{"compound": "TbRbGeBr6", "space_group": "P312, no. 149", "method": "r2SCAN+rVV10", "volume [Å³/atom]": 36.4}
{"compound": "CrTiV2O6", "space_group": "R3", "method": "r2SCAN+U", "volume [Å³/atom]": 10.2}
{"compound": "CaCoGe", "space_group": "C2/m", "system": "at 6 GPa", "method": "r2SCAN meta-GGA", "volume [Å³/atom]": 18.0}
{"compound": "MgPbPF", "space_group": "P4/nmm, no. 129", "method": "DFT-LDA", "volume [Å³/atom]": 18.7}
{"compound": "ordered Cu2ZrTe2.5S0.5", "space_group": "Cm, no. 8", "method": "r2SCAN meta-GGA", "volume [Å³/atom]": 24.5}
{"compound": "VZrTe4", "space_group": "P21/m, no. 11", "method": "r2SCAN+rVV10", "volume [Å³/atom]": 27.2}
{"compound": "CdSnAs2", "space_group": "P2/m", "method": "r2SCAN+rVV10", "volume [Å³/atom]": 27.6}
{"compound": "W3Ta", "space_group": "Immm, no. 71", "method": "DFT (PBEsol)", "volume [Å³/atom]": 16.1}
{"compound": "Co3AsO8", "space_group": "R-3m, no. 166", "system": "at a pressure of 20 GPa", "method": "DFT (PBEsol)", "volume [Å³/atom]": 9.0}
{"compound": "ZrIrAs", "space_group": "P-43m", "method": "DFT (PBEsol)", "volume [Å³/atom]": 19.7}
{"compound": "SrRh2Zn3", "space_group": "P6/mmm", "method": "r2SCAN meta-GGA", "volume [Å³/atom]": 17.8}
{"compound": "InZnCsBr6", "space_group": "P312, no. 149", "method": "DFT (PBEsol)", "volume [Å³/atom]": 36.3}
{"compound": "B2 CuSc", "method": "r2SCAN meta-GGA", "volume [Å³/atom]": 16.9, "lab value": "volume = 17.26 Å³/atom (diffraction)"}
{"compound": "CaMg2", "space_group": "P63/mmc", "method": "HSE06 hybrid DFT", "volume [Å³/atom]": 28.5, "lab value": "volume = 28.62 Å³/atom (diffraction)"}
{"compound": "TaRu2Ba3O9", "space_group": "P63/mmc, no. 194", "method": "r2SCAN meta-GGA", "volume [Å³/atom]": 13.5}
{"compound": "AlSc3O6", "space_group": "R-3, no. 148", "method": "DFT (PBEsol)", "volume [Å³/atom]": 10.9}